formula & space group & system & method & remark & result & experiment \\
\hline
Ac2PI & R-3m & - & linear response in PBEsol & - & λ$_{ep}$ 0.25 & - \\
BaIn$_4$LaY$_2$ & #123 & - & GGA-PBE & - & ρ 6.22 g/cm3; energy above the convex hull of competing phases 7 meV atom⁻¹; cohesive energy 3.46 eV per atom; D(E$_F$) 0.75 per eV per atom & - \\
Li$_2$ZrN$_2$ (lithium zirconium nitride) & #164 & (0001) biaxial strain, ε = +0.8% & GGA-PBEsol & - & a 3.285 Å; cell parameter along the c axis 5.394 Å; ρ 4.385 g/cm3; nearest-neighbor distance averaged over all atoms 2.118 Å; shortest N–neighbor distance in the first coordination shell 2.086 Å; distance from nitrogen to the furthest atom in its first coordination sphere 2.243 Å & unstrained Li2ZrN2 (P-3m1): a = 3.285, c = 5.461 Å (powder diffraction) \\
Cl$_3$HgTl & #152 & - & r²SCAN+rVV10 & - & magnetic moment 0.00 μB/atom & - \\
LiMg & #123 & superlattice, 1/1 stacking & MEAM (force field) & - & volume 19.8 A^3/atom & - \\
rock salt calcium monosulfide & #225 & (111) biaxial strain, ε = -0.8% & HSE06 & - & calculated smallest valence-to-conduction band gap at the same k-point 4.236 eV & unstrained CaS (NaCl structure, Fm-3m): smallest direct gap 5.34 eV (2 K, at X) \\
dhcp lanthanum metal & #194 & - & PET-OMAD-S (machine-learned potential) & doubtful: it relaxed to a cell whose proportions differ from the given one's by over 8% & Hill shear modulus 2.71 GPa; VRH Young's modulus 7.87 GPa; elastic tensor component C$_{11}$ 34.09 GPa; elastic tensor component C$_{12}$ 30.69 GPa; elastic tensor component C$_{13}$ 22.70 GPa; elastic tensor component C$_{33}$ 39.06 GPa & shear modulus 14.91 GPa (A3 (hexagonal)), Young's modulus 39 GPa (polycrystal, 298 K, as-cast ingot with voids and Si impurity, tensile test) \\
B$_2$K$_3$O$_{12}$Ta$_3$ & #189 & - & r²SCAN & - & ρ 5.54 g/cm3; energy above the convex hull of competing phases -16 meV atom⁻¹; cohesive energy 6.51 eV per atom & density 5.61 g/cm³ (single crystal, measured density) \\